crystal  space group  case  functional  bulk elastic modulus [GPa]  measured
triclinic V4OF11  P1, no. 1  -  r²SCAN+U  31  -
rhombohedral ZnNiFe4O8  R3m, no. 160  -  r²SCAN+U  191  -
tetragonal SrMgSi2P4  I-4, no. 82  -  r²SCAN  61  -
trigonal Na2Sr2N  P-3m1, no. 164  -  r²SCAN+rVV10  16  -
cubic GeTe  -  at 2 GPa  r²SCAN+rVV10  64  GeTe (R3m) at ambient pressure: bulk modulus 35 GPa (synchrotron powder XRD in a diamond anvil cell)
Ta2MoO6  P-31m  -  r²SCAN+U  192  -
monoclinic Ni2CoSe4  C2/m, no. 12  -  r²SCAN  84  -
cubic TiIrHgAl  F-43m, no. 216  -  PET-MAD-S 1.6 (machine-learned potential)  164  -
rhombohedral SbAlSe3  R3m, no. 160  -  rVV10  39  -
orthorhombic InPaO4  Pbcn, no. 60  -  r²SCAN  170  -
tetragonal CaCd4Zn2  I4/mmm, no. 139  -  MACE-MPA-0 (machine-learned potential)  40  -
orthorhombic Ag2ZnFeF7  Imma, no. 74  -  r²SCAN+U  82  -
tetragonal La2Ir4Ge3Sb  P-4m2, no. 115  -  r²SCAN  157  -
BiRuO4  Pc  -  r²SCAN  139  -
tetragonal AgMn2InSe4  I-42m, no. 121  -  r²SCAN+rVV10  54  -
tetragonal BeGa2SiN4  I-42m, no. 121  -  GGA-PBEsol  206  -
Na2BeO2  P21/c  -  r²SCAN  62  -
monoclinic LiAgP2S6  C2/m, no. 12  -  r²SCAN+rVV10  26  -
neighborite (NaMgF3)  -  -  PBE0  74  bulk modulus 75.7 GPa (orthorhombic perovskite, 298 K, adiabatic, isotropic average)
B2 NiAl  Pm-3m, no. 221  -  DFT-LDA  187  bulk modulus 166 GPa
Ta6PtSn  Pm-3  -  r²SCAN  212  -
hexagonal RbLi2Sc3O6  P6_3/mmc, no. 194  -  r²SCAN+rVV10  116  -
tetragonal Fe2Co4AlGa  P4/nmm, no. 129  m/n superlattice, m = 2, n = 2  MACE-MPA-0 (machine-learned potential)  214  -
monoclinic Sc3Zr2Co2  C2/m, no. 12  -  MACE-MPA-0 (machine-learned potential)  80  -
monoclinic C12H11NO3S2  P2_1, no. 4  -  r²SCAN+rVV10  10  -
tetragonal Y2CuZnBi2O2  P-4m2, no. 115  -  GGA-PBEsol  71  -
trigonal CsLuSc2Zr2N6  P-3m1, no. 164  -  r²SCAN  159  -
tetragonal YSc2InO  P4/mmm, no. 123  -  r²SCAN  98  -
trigonal Lu2S2Te  P-3m1, no. 164  -  r²SCAN  70  -
Mo2N  I41/amd  -  r²SCAN  320  Mo2N (phase not stated): bulk modulus 301 GPa
hexagonal LuScO3  P6_3/mmc, no. 194  -  r²SCAN  172  -
monoclinic Sc3SiTe2  C2/m, no. 12  -  r²SCAN  70  -